Computed values

DFT-r2SCAN gives a ZrB2 contact on ZnTe(001) an interface energy of 1.58 J/m².
r2SCAN+rVV10 predicts that Rb2PuO2Cl4 in C2/m has an electron mass (along b) of 6.3 m_e.
DFT-r2SCAN predicts that Al2S2Se2Zn in C2, No. 5 (temperature: 600 K) has a lattice thermal conductivity of 5.0 W/(m K), an isotopically pure lattice thermal conductivity of 5.1 W/(m K), a lattice thermal conductivity in 100 nm grains of 2.9 W/(m K), a lattice thermal diffusivity of 2.8 mm²/s, an isochoric heat capacity of 1.78 MJ/(m³ K) and a heat capacity weighted anharmonic linewidth percent of frequency of 2.0.
r2SCAN+rVV10 with HSE06 band edges gives HfO2(210) (polar orthorhombic hafnia structure) with a V(110) overlayer an electron barrier of 1.67 eV.
r2SCAN+U predicts that MgMnO6Sb in P-31c, No. 163 (remark: may be too low, without LO-TO splitting) has a highest phonon frequency of 673 cm-1.
DFT-r2SCAN predicts that a random mixed crystal of TiIr2.25Zn0.75 in Pm-3m, No. 221 has a mixing energy of -47.5 meV/atom, an interaction parameter of -0.338 eV per shared site, a net spin moment of 0.00 μB/atom, a density of 15.41 g/cm³ and a volume above Vegard's law of -0.6 %.
DFT-r2SCAN predicts that the (110) surface of HfRuBi in F-43m has a surface energy of 1.31 J/m².
r2SCAN+rVV10 with HSE06 band edges predicts that BaSe(100) [Fm-3m] grown on CdS(10-10) [P63mc] has a valence offset (film less substrate) of 0.384 eV and a conduction offset (film less substrate) of 0.860 eV.
DFT-r2SCAN gives GaInLa2Zn2 in P3m1, No. 156 a states at the Fermi level per eV per atom of its element (Ga 4p) of 0.069.
DFT-r2SCAN predicts that Co8CuHf3 in R3m, No. 160 has a net moment of 0.82 μB per atom.
r2SCAN+D4 predicts that marcasite-type FeSe2 in Pnnm, No. 58 has a spin moment of Fe of 0.00 μB.
r2SCAN shifted to the HSE06 gap gives Ba8O24Ti7Zr in I4mm, No. 107 a refractive index at long wavelengths of 2.21, an electronic permittivity of 4.88, a refractive index at 589 nm of 2.28, a birefringence at long wavelengths of 0.038, a birefringence at 589 nm of 0.056 and a Abbe number of 22.
r2SCANh predicts that PbBiCuSnSe4 in R3m has an energy of formation of -0.42 eV per atom.
MS1 gives Co4Ge4TiZr3 in Pm, No. 6 (+0.8% [100] uniaxial strain) a density of states within about 0.4 eV of the Fermi level of 0.660 states/eV per atom.
DFT-r2SCAN gives Mo2N2O6Ra3 in R-3m, No. 166 a quadrupole coupling size (O) of 2.62 MHz, a highest NQR line (O) of 0.787 MHz, a field gradient Vzz (N) of -3.10 ×10²¹ V/m², a field gradient's asymmetry (N) of 0.00, a quadrupole coupling size (N) of 1.53 MHz and a highest NQR line (N) of 1.15 MHz.
r2SCAN+rVV10 predicts that glassy Ge43Te38Se19 (remark: a learned potential made the glass) has a density of 5.19 g/cm³.
r2SCAN with HSE06's shift predicts that glassy B52H27N15C6 (density 1.741 g/cm³) (remark: a learned potential made the glass; this method failed a lab check: refractive index) has a refractive index at 633 nm of 2.218.
PBE0 gives a Sn-on-In substitution paired with antisite Zn on the Ga sublattice in GaInO4Zn in P2/m, No. 10 (alloy in an ordered configuration) a transition level above valence band (+1/0) of 0.74 eV.
DFT-r2SCAN gives Ir4Sr3Zn2 in C2/m, No. 12 a states at Fermi level with spin-orbit coupling of 0.56 per eV per atom.
r2SCAN+U predicts that BaO6W2 in C2/m, No. 12 has a bulk modulus of 91 GPa.
r2SCAN+rVV10 gives Ru(0001) [P63/mmc] on top of CoPt(101) [P4/mmm] a work of separation of 4.96 J/m², a shortest distance across of 2.64 Å and a contact potential of 0.0677 eV.
DFT-HSE06 gives BeGeTe4Tl2 in I-42m, No. 121 a theoretical least direct gap of 0.79 eV, a theoretical band gap with spin-orbit coupling of 0.58 eV and a theoretical least direct gap with spin-orbit coupling of 0.61 eV.
As measured, Ba2IrO4 (I4/mmm) has a band gap of 0.11 eV (film, 295 K, optical absorption edge). rVV10 gives Ba2IrO4 in I4/mmm, No. 139 (biaxially strained by +0.8% in the (100) plane) a theoretical band gap of 0.00 eV.
SevenNet-l3i5 (machine-learned potential) predicts that Al3Ga2P3Sb2 in R3m, No. 160 has an energy of formation of -0.35 eV per atom.